* tetragonal Au2AgCuIn2 (P-4m2): r2SCAN-L volume 21.5 Å³/atom
* ZrSi2O6 (C2/c): r2SCAN volume 12.8 Å³/atom
* alpha-As2Te3 (C2/m): rev-vdW-DF2 volume 28.8 Å³/atom [observed: volume 28.45 Å³/atom (diffraction)]
* monoclinic Sc3Pd2Si4 (C2/m): r2SCAN volume 16.8 Å³/atom
* C (Fd-3m), +1.2% uniaxial strain along [111]: MACE-MPA-0 (machine-learned potential) volume 5.8 Å³/atom [observed: unstrained C (Fd-3m): volume 5.67 Å³/atom (323 K, diffraction)]
* Nb3Se2Te4 (P3m1): rVV10 volume 26.9 Å³/atom
* YB4 (P4/mbm): revTPSS volume 10.0 Å³/atom [observed: volume 10.16 Å³/atom (diffraction)]
* TiCuZn2 (P4/mmm): r2SCAN volume 13.9 Å³/atom
* Fe4Pd5Pt (P4/mmm): r2SCAN volume 14.0 Å³/atom
* tetragonal CS2 (P4_2/mnm): LDA volume 23.0 Å³/atom
* monoclinic Mn2Pd6Ag (C2/m): r2SCAN volume 15.2 Å³/atom
* monoclinic ThZrO4 (P2_1): r2SCAN volume 13.2 Å³/atom
* rhombohedral ZnIn2SnO6 (R3): r2SCAN+rVV10 volume 11.9 Å³/atom
* tetragonal Ta2CN (I4_1/amd): r2SCAN volume 10.9 Å³/atom
* Cd2HfSnO6 (R3), -1.5% biaxial strain in the (0001) plane: TM volume 12.5 Å³/atom
* orthorhombic Cs2MoIO4F5 (Cmc2_1): r2SCAN volume 19.2 Å³/atom